Simulation summary

Calculations on BaNdAuSe2S in Cmcm with HSE (remark: 4f levels left out) yield a theoretical least direct gap of 2.20 eV, a theoretical band gap with spin-orbit coupling of 1.86 eV and a theoretical least direct gap with spin-orbit coupling of 2.16 eV.

Calculations on germanium monosulfide in P4_2/mnm with HSE yield a theoretical least direct gap of 0.44 eV, a theoretical band gap with spin-orbit coupling of 0.43 eV and a theoretical least direct gap with spin-orbit coupling of 0.43 eV. Experiment gives GeS (Pnma) a smallest direct gap of 1.59 eV (single crystal, 295 K, photoreflectance). Experiment gives GeS (orthorhombic) a band gap of 1.6 eV (indirect).

Calculations on CaCl9K3Mn2 in P-3m1 with HSE yield a theoretical least direct gap of 5.74 eV.

Calculations on FO5PbSeV in Pbca (geometry: r2SCAN) with LC-ωPBE yield a theoretical least direct gap of 9.30 eV.

Calculations on Br6H2Ir in C2/c with r²SCAN+rVV10 yield a theoretical least direct gap of 0.14 eV.

With HSE, we obtain for SnGe2Se2S in Cmc21 a theoretical least direct gap of 2.01 eV, a theoretical band gap with spin-orbit coupling of 1.64 eV and a theoretical least direct gap with spin-orbit coupling of 1.98 eV.

Calculations on Cu7PS6 in P2_13 with r²SCAN yield a theoretical least direct gap of 1.09 eV.

With HSE, we obtain for Ba2ClF7MnNi in P2_1/m a theoretical least direct gap of 4.71 eV.

With HSE, we obtain for Ba5In2P6 in Pbam a theoretical least direct gap of 0.71 eV and a theoretical band gap with spin-orbit coupling of 0.71 eV.

With HSE, we obtain for NiH2P2O6·6H2O in P2_1/c a theoretical least direct gap of 6.52 eV.

With HSE, we obtain for AgFeCr2O8 in P-3m1 a theoretical least direct gap of 2.20 eV.

Calculations on KSnIO6 in P312 with HSE yield a theoretical least direct gap of 4.43 eV, a density of 4.35 g/cm³ and an energy above competing phases of 25 meV/atom.

With HSE, we obtain for AuBi5Ca8 in I-4 a theoretical least direct gap of 1.16 eV, a theoretical band gap with spin-orbit coupling of 0.37 eV and a theoretical least direct gap with spin-orbit coupling of 0.62 eV.

Calculations on GaO5PZn in P2_1/c with r²SCAN yield a theoretical least direct gap of 3.61 eV.

With HSE, we obtain for C40 CrSi2 in P6222 a theoretical least direct gap of 1.62 eV, a density of 5.23 g/cm³ and an energy above competing phases of 42 meV/atom. In experiments on it, the smallest direct gap is 0.67 eV (optical absorption) and the density is 4.99 g/cm³ (298 K, X-ray density).

With HSE, we obtain for F7Rb2TlV2 in I4/mmm a theoretical least direct gap of 2.86 eV and a theoretical band gap with spin-orbit coupling of 2.54 eV.

With HSE, we obtain for Bi4MgO9 in P2/c a theoretical least direct gap of 2.68 eV, a density of 8.34 g/cm³ and an energy above competing phases of 86 meV/atom.

Calculations on Zn4SeS3 in P63mc with HSE yield a theoretical least direct gap of 3.14 eV and a theoretical band gap with spin-orbit coupling of 3.07 eV.

With HSE, we obtain for Ca2F2O2 in C2/c a theoretical least direct gap of 6.28 eV.

With r²SCAN, we obtain for O12Rb2TiW3 in C2 a theoretical least direct gap of 3.35 eV and a theoretical band gap with spin-orbit coupling of 3.24 eV.

With HSE, we obtain for Ir2OsP4PtTe4 in P1 a theoretical least direct gap of 1.73 eV, a density of 10.51 g/cm³ and an energy above competing phases of 74 meV/atom.

Calculations on BCaO4Sc in Pnma with HSE yield a theoretical least direct gap of 6.19 eV.

With HSE, we obtain for CoO8Re2 in P-3m1 a theoretical least direct gap of 3.88 eV and a theoretical band gap with spin-orbit coupling of 3.82 eV.

Calculations on magnesium oxide in P6_3mc with HSE yield a theoretical least direct gap of 5.24 eV and a theoretical band gap with spin-orbit coupling of 5.24 eV. In the lab, MgO (Fm-3m) shows a band gap of 7.7 eV (approximate) and a band gap of 7.6 eV.

Calculations on α-manganese molybdate with r²SCAN yield a theoretical least direct gap of 2.02 eV.

With HSE, we obtain for ordered K0.5Li0.5Br in Cmcm a theoretical least direct gap of 5.64 eV and a theoretical band gap with spin-orbit coupling of 5.55 eV.

With HSE, we obtain for Ge2N2O in Cmc2_1 a theoretical least direct gap of 4.56 eV and a theoretical band gap with spin-orbit coupling of 4.43 eV.

Calculations on O9Se2Ta2 in C2/m with HSE yield a theoretical least direct gap of 4.69 eV.

With r²SCAN+U, we obtain for Ba4Fe3O12Y in P-1 a theoretical least direct gap of 0.64 eV.

Calculations on Bi2Cs2Pd in Cmcm with HSE yield a theoretical least direct gap of 1.30 eV and a theoretical band gap with spin-orbit coupling of 0.85 eV.

With PBEsol-1/2, we obtain for CsGdZnTe3 in Cmcm (on the r2SCAN+rVV10 structure) a theoretical least direct gap of 1.74 eV. When it is measured, the optical gap is 2.13 eV (at an unstated temperature, by optical absorption, on a single crystal).

Calculations on GeMg3Te4 in I-42m with HSE yield a theoretical least direct gap of 2.21 eV, a theoretical band gap with spin-orbit coupling of 1.52 eV and a theoretical least direct gap with spin-orbit coupling of 2.17 eV.